DFT results

[GGA-PBEsol] KNa2PO3S [Cm], neutral K vacancy, 32-atom cell: theoretical widest DOS gap near the Fermi level EF = 4.020 eV, theoretical energy gap between occupied and unoccupied states = 0.000 eV
[HSE06 hybrid DFT] Ti4Pt3NiGe4 [P-4m2, tetragonal], boron-for-germanium substitution (BGe) (4-fold site), 12.5% B-doped (remark: doubtful: the k-mesh, or the interpolation on it, may be too coarse): theoretical widest DOS gap near the Fermi level EF = 0.832 eV
[PBEsol0] Ga4AlAs4Sb [R3m], neutral Al-on-Ga antisite (site 4 of 4), 30-atom cell: theoretical widest DOS gap near the Fermi level EF = 1.136 eV, theoretical energy gap between occupied and unoccupied states = 1.136 eV
[HSE06 hybrid DFT] LiSrP [P4/nmm], neutral Sr vacancy, 24-atom cell (remark: doubtful: the moment doesn't fit the electron count, so bands are partly filled on this k-mesh): theoretical widest DOS gap near the Fermi level EF = 1.733 eV, theoretical energy gap between occupied and unoccupied states = 0.000 eV, M_tot per cell = 1 Bohr magnetons, maximum local spin moment = 0.151 Bohr magnetons
[GGA-PBEsol] TeSe2, 2D sheet: theoretical widest DOS gap near the Fermi level EF = 0.471 eV, theoretical energy gap between occupied and unoccupied states = 0.471 eV
[DD-RSH-CAM] LaNbO4 [P2/c, monoclinic], neutral interstitial copper atom (Cu_i), supercell size: 24 atoms (remark: doubtful: a missing or small moment may come from starting with too little spin, or none): theoretical widest DOS gap near the Fermi level EF = 3.657 eV, theoretical energy gap between occupied and unoccupied states = 0.000 eV, M_tot per cell = 0.000 Bohr magnetons, maximum local spin moment = 0.000 Bohr magnetons [experimental value: LaNbO4 (C2/c): optical gap 4.35 eV (from a fit that allows for excitons, at an unstated temperature, by diffuse reflectance, on a powder)]
[r2SCAN meta-GGA] K2NiF4-type Ca2SiO4, tin-for-silicon substitution (SnSi), 1-in-9 replacement: theoretical widest DOS gap near the Fermi level EF = 4.912 eV, theoretical energy gap between occupied and unoccupied states = 4.912 eV
[WC] KBrF4 [I4/mcm, tetragonal], cesium-for-potassium substitution (CsK), 1-in-4 replacement: theoretical widest DOS gap near the Fermi level EF = 3.273 eV, theoretical energy gap between occupied and unoccupied states = 3.273 eV